BaAg₂GeSe₂S₂ (#5) | r²SCAN+rVV10 | dNN(Ge–S) 2.22 angstrom | dNN(Ge–Se) 2.36 angstrom | dNN(Ag–S) 2.49 angstrom | dNN(Ba–S) 3.30 angstrom
Fr₅O₆At (#12) | HSE06 | theoretical band-gap energy 2.28 eV
Tl₂Ce₂PaS₆ (#12) | r²SCAN+rVV10 | μ0M 0.11 T
film of cubic mercuric fluoride (100) on hexagonal tungsten diselenide (0001), lattice match 2 | r²SCAN+rVV10 | work of separation 0.393 J/m^2 | shortest interatomic distance across the interface 2.91 angstrom
interfacial H interstitial in C54-TiSi₂(010) on Si(001), 1.35×10¹⁴ cm⁻² | HSE06 (remark: an idealized interface; the same calculation in r2SCAN failed its lab check) | n-type Schottky barrier ΦBn 0.34 eV | hole Schottky barrier height 0.81 eV
EuMn(CO₃)₂ (#148) | r²SCAN+U shifted to the HSE06 gap | direct absorption edge (α = 1 μm⁻¹) 3.19 eV | theoretical blueshift of the absorption onset from the bandgap 0.14 eV | direct absorption edge (α = 10 μm⁻¹) 3.30 eV | direct absorption coefficient at 589 nm 0.00 per μm | ideal solar cell efficiency for a 0.5 μm thick absorber with direct absorption only 2.8 %
Ag₂Rh₅ (#139), under uniaxial strain of +3% in the [001] direction, other dimensions fixed | PET-OMat-S (machine-learned potential) (remark: without LO-TO splitting) | highest phonon wavenumber at q = 0 (without LO–TO splitting) 208 cm⁻¹
Mg₃Si₄(BF₄)₆F₁₆ (#147) | r2SCAN | D_calc 2.38 g/cm^3 | E_hull (compound itself excluded from the hull) 6 meV per atom
RbYZnBr₆ (#149) | r²SCAN+rVV10 | cell volume per atom 34.9 Å3/atom
Ca₃Pd₆PtB₂ (#166) | r2SCAN | ⟨q_Bader⟩(Ca) 1.39 e | ⟨q_Bader⟩(Pd) -0.55 e | ⟨q_Bader⟩(Pt) -1.12 e | ⟨q_Bader⟩(B) 0.12 e
AgMgF₃ (#167) | r²SCAN+rVV10 | formation enthalpy -2.80 eV atom⁻¹
HfSiO₄ (#141), temperature: 300 | HSE06 | c-axis κl at T = 300 K obtained by solving the BTE at the HSE06 level 21.74 W m⁻¹ K⁻¹ [experiment: thermal conductivity = 11 W/(m K) (polycrystal, 295 K)]
La₂YP₃ (#139) | r²SCAN+rVV10 | interband ε2 at 0.5 eV 8.3 | interband ε2 at 0.75 eV 10 | interband ε2 at 1 eV 9.0 | interband ε2 at 1.25 eV 8.6 | interband ε2 at 1.5 eV 8.4 | interband ε2 at 2 eV 8.4
SrLuCuTeSe₂ (#63) | r²SCAN+rVV10 | formation enthalpy -1.60 eV atom⁻¹
Ba2Cu3AgSb4 (P-4m2) | r²SCAN+rVV10 | modulus of elasticity in shear 29.5 GPa | elastic modulus (E) 77.0 GPa | Poisson's ratio 0.30 | D_calc 7.31 g/cm^3 | bulk modulus under hydrostatic loading 65.4 GPa | elastic anisotropy index Aᵁ 0.24
ordered Ge₀.₈₇₅Si₀.₁₂₅ (#115), uniaxial strain ∥ [100]: -1% | PBEsol | frequency of the lowest Γ-point optical mode (negative values denote imaginary frequencies) 66.20 cm⁻¹
AgAuSe₄ (#11) | r²SCAN+rVV10 | interband absorption edge 0.87 eV | solar absorptivity of the opaque material 55 % | visible light transmission (VLT) through a 10 nm film 25 % | spectral width of the hyperbolic regime 0.00 eV | mean imaginary part of the interband dielectric function from 800 to 2500 nm 5.0
Sr₃BiN (#194) | r²SCAN+rVV10 | phonon free energy at 50 K 28 meV per atom | phonon free energy at 100 K 22 meV per atom | phonon free energy at 200 K -3 meV per atom | phonon free energy at 298 K -39 meV per atom | phonon free energy at 600 K -191 meV per atom | phonon free energy at 1000 K -451 meV per atom
L12 Mn₃Ge, (110) surface, half a plane of Mn termination above MnGe | r2SCAN | work function Φ 4.01 eV
Sr₂HfNbO₆ (#12) | HSE06 | largest sphere-integrated Nb moment magnitude 0.44 μ_B
Sr₂Ni₂Si (#166) | r²SCAN+rVV10 | spectral width of the hyperbolic regime 0.40 eV | mean imaginary part of the interband dielectric function from 800 to 2500 nm 14
La5Ga2As (I4/mcm) | r2SCAN | total magnetic moment per atom 0.06 μ_B/atom
CaY₃Ti₄O₁₂ (#1) | r²SCAN+U | C11 290 GPa | C12 150 GPa | C13 108 GPa | C22 300 GPa | C23 129 GPa | C33 280 GPa
CaSn₃ (#99) | r2SCAN | optical absorption per unit volume of a small spherical particle in water between 400 and 700 nm 9.6 μm²/μm³ | optical absorption per unit volume of a small spherical particle in water between 700 and 1350 nm 1.8 μm²/μm³